First-principles data

r2SCAN gives the (011) face of α-Ca(BH4)2 (space group Fddd) (B termination above 3 H) a direction-averaged surface stress (tensile positive) of 0.0 N/m.
PET-MAD-S 1.6 (machine-learned potential) predicts that inverse perovskite Sc3InN ([111] axis strained uniaxially by -1%) has a strain energy Es of 0.983 meV per atom and a uniaxial stress σ (positive in tension) of -1.840 GPa.
r2SCAN gives Cd3SiO5 (space group P4/nmm) a Cd 4d PDOS per atom integrated over occupied states of 10, an occupied Cd 4d band centre relative to the VBM of -6.45 eV, a Si 3p PDOS per atom integrated over occupied states of 0.9, an occupied Si 3p band centre relative to the VBM of -4.37 eV, an O 2p PDOS per atom integrated over occupied states of 5.3 and an occupied O 2p band centre relative to the VBM of -2.61 eV.
r2SCAN+SOC gives NaBaAsO4 (space group P3m1) an energy separation of the spin-split valence bands of 0.00 meV and an energy separation of the spin-split conduction bands of 0.00 meV.
r2SCAN with HSE06 band edges gives the point defect V_H in CsMgH3 (space group R-3m) (18h position, fractional coordinates 0.14, 0.86, 0.56) (remark: further charges may be stable) an emission linewidth at room temperature for hole capture by the 0 charge state of 0.69 eV.
r2SCAN predicts that the neutral point defect V_Cu in La3CuGeS7 (space group P6_3) (Cu-rich regime) has an energy of formation with atoms fixed at their unrelaxed positions of 1.97 eV.
r2SCAN gives Ca4ZnAl (space group P4/mmm) an ε2^inter(3 eV) of 4.5 and an ε2^inter(5 eV) of 2.9.
r2SCAN predicts that WC-type MoN (space group P-6m2) has a shear modulus μ of 182 GPa and an E of 468 GPa. Measurements on MoN (P63mc) find a shear modulus of 190 GPa (ultrasonic sound velocities).
r2SCAN with HSE06 band edges gives the point defect La_Ca in CaMg3SiN4 (space group I4_1/a) (at the defect's most favorable μ limit) (remark: further charges may be stable) a defect formation energy E^f for a mid-gap Fermi level of -0.64 eV.
HSE06 predicts that SrMgCoGa2 (space group P4/mmm) (remark: doubtful: it includes the strain energy of another functional's geometry) has a ΔHf of -0.21 eV/atom.
PET-OMAD-S (machine-learned potential) predicts that Nb3TiSi2Sn2 (space group P3m1) has a volume per atom of 18.6 A^3/atom.
r2SCAN gives Ca2SnGeN4 (space group Pmn21) a ∂Eg/∂p of 32.3 meV/GPa, a theoretical dE_g/d ln V of -3.61 eV, a theoretical change in the smallest direct energy gap per unit volumetric strain of -3.54 eV and a modulus of hydrostatic compression of 112 GPa.